## Sb3O2F5 in P2/c
r2SCAN+rVV10 results
average volume per atom: 16.3 Å3/atom
experimental value: volume 16.76 Å³/atom (diffraction)

## Mn2OsSi in Pmmm, no. 47, +2.4% biaxial strain in the (100) plane
PBEsol results
remark: doubtful
average volume per atom: 12.3 Å3/atom

## Sb2SnZn in I-42d, no. 122
optPBE-vdW results
average volume per atom: 33.2 Å3/atom

## gamma-Mg2O4Si
r2SCAN+rVV10 results
average volume per atom: 9.3 Å3/atom
experimental value: volume 9.36 Å³/atom (diffraction)